Computed values

We ran r²SCAN on Y<sub>5</sub>Cu<sub>2</sub>In (space group I4/mcm, #140) and found that its net magnetization is 0.22 μB/atom.

We ran r2SCAN+rVV10 on layered perovskite Ca<sub>3</sub>Ti<sub>2</sub>O<sub>7</sub> (100) covered by L12 trinickel silicide (100) and found that its shortest interatomic distance across the interface is 1.93 Å and its interface dipole potential is 2.87 eV.

When calcite-type AlBO<sub>3</sub> (space group R-3c, #167) (temperature: 300, grain: 20) is calculated with r²SCAN, the r2SCAN Boltzmann-transport lattice thermal conductivity κ<sub>l</sub> along the best-conducting direction at 300 K is 45.22 W m-1 K-1, the isotropic average of the lattice thermal conductivity tensor at 300 K without isotopic disorder (phonon Boltzmann equation, r2SCAN meta-GGA) is 44.97 W m-1 K-1, the τ<sub>4ph</sub>⁻¹/τ<sub>tot</sub>⁻¹ for heat-carrying modes (r2SCAN-BTE, T = 300 K) is 3.3 %, the r2SCAN BTE mean free path Λ<sub>50</sub> at 50% thermal conductivity accumulation at 300 K is 36.7 nm, the aa component of the lattice thermal conductivity tensor at 300 K (BTE with r2SCAN force constants) is 45.22 W m-1 K-1 and the BTE-calculated b-direction phonon thermal conductivity κ<sub>ph</sub> at 300 K in r2SCAN is 45.22 W m-1 K-1.

When CaGa<sub>4</sub>O<sub>7</sub> (space group C2/c, #15) is calculated with phonons at Γ and the response to a field (r2SCAN), the static dielectric constant ε<sub>s</sub> (AMSET input) is 10.0 and the effective polar-mode energy E<sub>po</sub> is 51 meV.

We ran r²SCAN on Ba<sub>2</sub>Al<sub>7</sub>Si (space group P-4m2, #115) and found that its computed band gap E<sub>g</sub> is 0.00 eV.

When BaBiRuO<sub>6</sub> (space group P312, #149) is calculated with r²SCAN, the elastic shear modulus is 33.9 GPa, the Young modulus is 89.9 GPa, the Poisson coefficient is 0.33, the ρ is 6.16 g/cc, the inverse volume compressibility is 79.1 GPa and the universal elastic anisotropy index is 1.1.

When Sr2AgAuBi2 (space group P3m1) is calculated with r2SCAN+rVV10, the number of electrons in occupied 6p states per Bi atom is 4.5 and the Bi 6p-band center vs. E<sub>F</sub> (occupied states) is -2.71 eV.

When C on Ga's site next to F on N's site in wurtzite GaN (space group P63mc) is calculated with r²SCAN, the metastable E(+2/+1) - E<sub>VBM</sub> is 2.36 eV and the metastable E(+1/0) - E<sub>VBM</sub> is 2.23 eV.

We ran r²SCAN on FeCr2SeS3 (space group Imm2) and found that its E<sub>f</sub> is -0.87 eV per atom.

When BaMn<sub>2</sub>Ru<sub>4</sub>O<sub>11</sub> (space group C2/c, #15) is calculated with r²SCAN, the B<sub>0</sub> is 177 GPa.

As measured, Ba5Er8Zn4O21 (I4/m) has a volume of 14.09 Å³/atom (diffraction). We ran r²SCAN on Ba<sub>5</sub>Er<sub>8</sub>Zn<sub>4</sub>O<sub>21</sub> (space group I4/m, #87) and found that its volume per atom is 13.9 A^3/atom.

We ran r²SCAN on Ta<sub>2</sub>S<sub>3</sub> (space group P2<sub>1</sub>/m, #11) and found that its stiffness matrix element C<sub>11</sub> is 153 GPa, its stiffness matrix element C<sub>12</sub> is 57.5 GPa, its stiffness matrix element C<sub>13</sub> is 71.5 GPa, its stiffness matrix element C<sub>22</sub> is 155 GPa, its stiffness matrix element C<sub>23</sub> is 67.0 GPa and its stiffness matrix element C<sub>33</sub> is 174 GPa.